1. Re2Bi4O13 in P1, #1: r²SCAN+rVV10 lowest optical phonon frequency at Γ 34 cm⁻¹, maximum zone-center phonon frequency with LO-TO splitting 1049 cm⁻¹, minimum eigenvalue of the static dielectric tensor 6.59
2. Re4CoIr in Amm2: r2SCAN meta-GGA volume per atom 13.9 A^3/atom
3. WNiCsCl6 in Pmma, #51, double counting: following, kelvin: 600: PBEsol+DMFT at 600 K, paramagnetic DMFT-calculated electronic gap of the paramagnet 0.0 eV, DFT+DMFT mass enhancement factor 1.0, electronic specific heat coefficient γ per formula unit from dynamical mean-field theory 3.7 mJ/(mol K²), maximum single-axis long-lived local moment of the paramagnetic phase from DMFT 1.9 Bohr magnetons, largest instantaneous local magnetic moment along one axis from DMFT 1.91 Bohr magnetons
4. SnGeSe4 in I-4, #82: PET-OMAD-S (machine-learned potential) lowest optical-branch frequency at the BZ center (negative for an imaginary mode) 43.27 cm⁻¹
5. TiHfC2 (1 1 0) surface in P4/mmm, #123, 8.9 Å thick layer: DFT (PBEsol) surface energy σ 1.84 J m⁻²
6. MoNbS3 in P21/m, #11: WC D(E) averaged from about 0.2 eV below to about 0.2 eV above EF 0.353 states/eV per atom
7. CdCaCl4, isolated sheet, -1.5% in-plane uniaxial strain perpendicular to the shortest lattice vector: DFT (PBEsol) calculated smallest valence-to-conduction band gap at the same k-point 4.055 eV
8. Th3N4 in R-3m: HSE06 hybrid DFT calculated band-gap energy 2.36 eV; vs experimental value: band gap = 1.7 eV
9. NaAg4Mn2Cl12 in P2/m: r²SCAN+U+rVV10 highest magnetic moment on any atom 4.44 Bohr magnetons, magnetization 0.18 T, Fermi-level spin polarization magnitude 100 %, energy advantage of parallel spin alignment over the best alternative arrangement 6 meV per magnetic atom
10. PdSO3 in P21/m, #11: optB86b-vdW calculated band-gap energy 0.78 eV
11. cubic perovskite NiAgF3, start: r²SCAN: G0W0@r²SCAN G0W0 quasiparticle band gap (r2SCAN starting point) 3.47 eV, minimum spin-conserving direct band gap (r2SCAN+G0W0) 3.53 eV, CBM exchange splitting ΔEex (G₀W₀/r²SCAN) 0.00 eV, spin splitting ΔE_VBM (G₀W₀/r²SCAN) 0.00 eV
12. CuLi2SiP in Amm2, #38: r2SCAN meta-GGA maximum phonon frequency ω_max at the Gamma point (no NAC) 538 cm⁻¹, lowest optical phonon frequency 61 cm⁻¹, r.m.s. frequency √⟨ω²⟩ of the vibrational modes 274 cm⁻¹
13. KNaSb2S4 in P1: r²SCAN+rVV10 enthalpy of formation -0.79 eV/atom
14. Ag2K2F5 in Pmn21, #31: r2SCAN meta-GGA (remark: the magnetic order is undecided) highest magnetic moment on any atom 0.08 Bohr magnetons, magnetization 0.02 T, Fermi-level spin polarization magnitude 17 %, energy advantage of parallel spin alignment over the best alternative arrangement 1 meV per magnetic atom
15. WS2 with 10^19.8 niobium dopant atoms per cubic centimetre, synthesized at 1100 °C with the anion share set to 0.76: HSE06 defect energies with mass action (remark: in holes, at the solubility limit) log10 doping limit (cm⁻³) 20.63
16. RuIrGeV in P4mm: DFT (PBEsol) incompressibility 260 GPa
17. RhPd3 in Pm-3m, #221: PET-OMAD-S (machine-learned potential) transverse wave speed cT in a polycrystalline solid 2.409 km s⁻¹, θD from the mean sound velocity 332.4 K
18. LiF in Fm-3m, #225: DFT (PBEsol) average κL at 300 K 13.46 W/m-K, mean κ_lat of the monoisotopic crystal at T = 300 K 13.55 W/m-K; vs experimental value: thermal conductivity = 0.113 W/(cm K), or 11.3 W/(m K) (single crystal, at 273 or 293 K)
19. Al2CaP2 in P63/mmc, #194: r2SCAN meta-GGA magnetic moment per atom 0.00 Bohr magnetons per atom
20. Heusler InNi2Mg in Fm-3m, #225: r2SCAN meta-GGA volume per atom 14.3 A^3/atom
21. Zn5Sb2Br4 in C2, #5: r²SCAN+rVV10 electron Fröhlich coupling constant α 0.91, electron Fröhlich polaron binding energy E_pol 16.5 meV, Fröhlich coupling constant for holes 2.14, large hole polaron binding energy 39.6 meV, static dielectric constant used in the polaron calculation 10.5, mean longitudinal optical phonon energy ħω_LO 18 meV
22. hcp Mg in P63/mmc, #194, external pressure of 1 GPa: DFT-LDA Fermi-surface average of vF 10.73 10⁵ m/s
23. SnCuO2 in P4mm, #99, isolated sheet, 4 monolayers: DFT-LDA (remark: doubtful) cleavage energy Ecl 0.36 J m⁻²
24. CuAl in Pmma, #51: SevenNet-0 (machine-learned potential) volume per atom 13.3 A^3/atom; vs experimental value: CuAl (C2/m): volume = 14.03 Å³/atom (diffraction)